First-principles data

compound & space group & case & measured & functional & volume [Å³ per atom] \\
\hline
NbRuPd & Cmcm & - & - & r2SCAN meta-GGA & 15 \\
Ba$_4$Sc$_4$As$_3$P & I4mm & - & - & r2SCAN meta-GGA & 34 \\
NbSTe & F$\bar{4}$3m & - & - & SevenNet-0 (machine-learned potential) & 25 \\
Rb$_2$Na$_2$HgAs$_2$ & R$\bar{3}$m & - & - & PET-MAD-S 1.6 (machine-learned potential) & 36 \\
beta-cristobalite SiO2 & I-42d & +3% biaxial strain in the (100) plane & unstrained SiO2 (P3221): volume = 12.57 Å³/atom (diffraction) & r2SCAN meta-GGA & 16 \\
TiTe$_2$ & Fd$\bar{3}$m & - & TiTe2 (P-3m1): volume = 26.76 Å³/atom (diffraction) & MS0 & 28 \\
Mo$_2$O$_5$ & Pc & - & - & r2SCAN+U & 18 \\
Cs$_4$Cd$_2$SeS$_3$ & Cm & - & - & DFT (PBEsol) & 35 \\
Cs2CeCl5 & Pnma & - & - & r2SCAN+U & 34 \\
ScIn$_3$Ga$_2$Al$_4$N$_{10}$ & C2 & - & - & PET-MAD-S 1.6 (machine-learned potential) & 12 \\
MgHfPd2 & Fm-3m & - & - & SevenNet-0 (machine-learned potential) & 17 \\
CdHgSeTe & R3m & +3% biaxial strain in the (0001) plane & - & SevenNet-l3i5+D3(BJ) (machine-learned potential) & 33 \\
Sn$_2$CdS$_2$Se & P3m1 & - & - & N12 & 24 \\
Na$_2$LiAg$_3$C$_6$ & R32 & - & - & LAK & 20 \\
MgRh$_2$Ga$_2$ & P4/mbm & - & - & r2SCAN meta-GGA & 15 \\
MnP-type MoAs & Pnma & biaxially strained by -2% in the (001) plane & - & CHGNet 0.3.0 (machine-learned potential) & 16 \\